DFT results

DFT (r2SCAN) gives cubic Al1 Ni1 Ru2 in F4̄3m an electronic density of states near the Fermi level (within about 0.2 eV) of 1.185 states/eV per atom and an average band velocity magnitude at E_F of 1.629 10⁵ m/s. PBE+U gives monoclinic As1 Fe1 Mg1 O5 in C2/c a volumetric mass density of 3.96 g cm⁻³. DFT (PBEsol) gives rhombohedral C2 Si1 Zr1 in R3m (at 20 gigapascals) a lowest Γ-point phonon frequency excluding acoustic modes (imaginary reported as negative) of 97.18 cm-1. r2SCAN+rVV10 predicts that monoclinic Br1 Cl2 Cr1 in C2/m has a volumetric mass density of 3.57 g cm⁻³, a ΔE vs. competing phases of 1 meV per atom and an E_coh per atom of 3.38 eV atom⁻¹. r2SCAN+rVV10 gives orthorhombic Fe1 K1 O6 Te1 in Imma a volumetric mass density of 4.52 g cm⁻³, a ΔE vs. competing phases of 27 meV per atom and an E_coh per atom of 4.18 eV atom⁻¹. optB86b-vdW gives monoclinic ordered Ge₀.₃Si₀.₇ in Cm a calculated E_g of 0.54 eV. When Ge0.3Si0.7 (alloy, amorphous) is measured, the optical gap is 1.5 eV (film, hydrogenated amorphous alloy). DFT (PBEsol) gives monoclinic Cs2 F2 Ga1 H4 Li1 in C2/m a static dielectric constant ε_0 of 9.1. hybrid DFT (HSE06) gives tetragonal Ba1 Co2 O5 Y1 in P4/nmm an atomic volume of 12.6 Å3/atom. When Ba1 Co2 O5 Y1 (P4/mmm) is measured, the volume is 12.61 Å³/atom (diffraction). rSCAN gives cubic Al2 Li1 Rh1 in Fm3̄m an atomic volume of 13.4 Å3/atom. When it is measured, the volume is 13.35 Å³/atom (diffraction). DFT (r2SCAN) predicts that tetragonal Au2 Nb2 Re1 in I4/mmm has a shear modulus of 82 GPa and a Young modulus of 221 GPa. DFT (r2SCAN) predicts that GdFe4Si4 in P4/nmm has a heat of formation of -0.41 eV atom⁻¹. DFT (r2SCAN) gives rhombohedral Lu1 Sc3 Sn3 in R3c a current spin polarization P (majority minus minority) of 0.0 %, a minimum plasma energy ħω_p over all directions of 0.72 eV, a highest Drude plasma frequency along any direction of 0.72 eV, a ρ × λ of 229.8 10⁻¹⁶ Ω m², a resistivity × electron MFP, best axis of 229.3 10⁻¹⁶ Ω m² and a ρλ along the worst axis of 230.7 10⁻¹⁶ Ω m².